DFT results

tetragonal CdHg<sub>3</sub>S<sub>4</sub> (I-42m), sulfur monovacancy, growth conditions most conducive to defect formation; r²SCAN+rVV10 with HSE06 band edges (remark: further charges may be stable); formation energy with the Fermi level at midgap 0.51 eV
triclinic V<sub>3</sub>BiSr<sub>2</sub>O<sub>11</sub> (P-1), lead substitutional on bismuth, growth conditions most conducive to defect formation; r²SCAN with HSE06 band edges; ΔE<sub>f</sub>(q = -1) with the Fermi energy at the VBM 2.53 eV
monoclinic UB<sub>2</sub>O<sub>6</sub> (C2/c); r²SCAN+rVV10; energy above the convex hull 0.0 meV atom⁻¹; cohesion energy 6.85 eV per atom; calculated density 5.27 g/cm³; E<sub>form</sub> (SOC) -2.895 eV per atom [expt.: density = 5.1 g/cm³ (calculated from X-ray cell, X-ray diffraction), formation enthalpy = -2543 kJ/mol, or -2.928 eV/atom (298.15 K, reaction calorimetry)]
hexagonal Ga<sub>3</sub>Ru<sub>2</sub>Ca (P6/mmm); DFT-r2SCAN; magnetization M 0.0 μ_B/atom
triclinic ScAg<sub>2</sub>SrF<sub>8</sub> (P-1); DFT-r2SCAN; bulk-to-shear modulus ratio 2.98; longitudinal elastic wave velocity (v<sub>l</sub>) 3.82 km s⁻¹; S-wave velocity V<sub>S</sub> 1.84 km s⁻¹; average speed of sound 2.07 km s⁻¹; Debye characteristic temperature 255 K; κ<sub>ph</sub>,min 0.71 W/(m·K)
ZrHfO<sub>4</sub> (Pc), silicon substitutional on hafnium next to a fluorine substitutional on oxygen, ordered alloy phase; DFT-HSE06; M<sub>tot</sub> (q = +1) 0 μB; M<sub>tot</sub> (q = -1) 0 μB
tetragonal ZnRhCaGe<sub>2</sub> (I-4m2); DFT-r2SCAN; ħω_p 4.59 eV; Fermi-surface rms average of v<sub>F</sub> 5.35 ×10⁵ m/s; ρ<sub>0λ</sub> product 13.2 ×10⁻¹⁶ Ω m²; plasma frequency along the direction where it is lowest 4.41 eV; ħω_p (max) 4.67 eV; ρ × λ (best axis) 12.5 ×10⁻¹⁶ Ω m²
monoclinic Pd<sub>3</sub>NiZrHf<sub>2</sub>As<sub>4</sub> (Pm); r²SCAN+SOC (remark: The undoped crystal's own electrons and holes change the coefficient by 10 μV/K or more up to 10²⁰ per cm³ at 300 K, up to 10²¹ at 600 K and up to 10²¹ at 900 K, and the second set's often at heavier doping and lower temperature too. Those values, of which some even have their sign reversed, hang on the overlap, and on giving electrons and holes the same relaxation time. r2SCAN can close a real gap. HSE06 gives these bands no gap); thermopower S at room temperature (undoped, direction of third-highest electrical conductivity) -23 uV/K; thermopower S at 600 K (undoped, direction of third-highest electrical conductivity) -34 uV/K; thermopower S at 900 K (undoped, direction of third-highest electrical conductivity) -51 uV/K